Calculated properties

Q: What does r2SCAN+U give for Co2(PO4)(OH) (Pnnm)?
A: The largest altermagnetic splitting is 0.15 eV, the mean altermagnetic splitting is 0.009 eV and the lead of the best altermagnetic order over the best other is 3.7 meV per magnetic atom.

Measurements on Si (Fd-3m) find a volume of 20.02 Å³/atom (298 K, diffraction).
Task: estimate the LDA result for hexagonal diamond elemental silicon (No. 194).
Answer: volume 19.9 Å³ per atom

As measured, SiC (4H, P63mc) at ambient pressure has a thermal conductivity of 345 W/(m K) (single crystal, along c, 300 K, semi-insulating). As measured, SiC (6H, P63mc) at ambient pressure has a thermal conductivity of 490 W/(m K) (single crystal, in the basal plane, 300 K, high purity). As measured, SiC (hexagonal (listed as wurtzite), P63mc) at ambient pressure has a thermal conductivity of 4.9 W/(cm K).
Task: estimate the PBEsol result for SiC (carborundum) (No. 156) (at 2.5 GPa).
Answer: lowest optical phonon at the zone centre (negative if imaginary) 163.3 cm⁻¹, mean lattice thermal conductivity at 300 K 435.0 W/(m K), lattice thermal conductivity across the c axis at 300 K 467.4 W/(m K), lattice thermal conductivity along the c axis at 300 K 370.3 W/(m K) and mean lattice thermal conductivity at 300 K with a single isotope of each element 494.2 W/(m K)

Measurements on unstrained GeTe (Fm-3m) find a volume of 26.81 Å³/atom (diffraction).
Q: What does PBEsol give for alpha-germanium monotelluride (-1% biaxial strain in the (0001) plane)?
A: The volume is 25.9 Å³ per atom.

Task: estimate the r²SCAN result for Nowotny–Juza lithium zinc nitride.
Answer: net magnetic moment 0.00 μB per atom

Task: estimate the r²SCAN result for Al$_3$GdC$_3$ (No. 194).
Answer: shear modulus 141.3 GPa and Young's modulus 329 GPa

Q: What does r²SCAN give for AgMgYb (No. 62)?
A: The bulk modulus is 48 GPa.

Q: What does r2SCAN+rVV10 give for MnVB$_2$O$_6$ (No. 2)?
A: The density is 4.16 g/cm³, the energy above competing phases is 9 meV/atom and the cohesive energy is 6.34 eV/atom.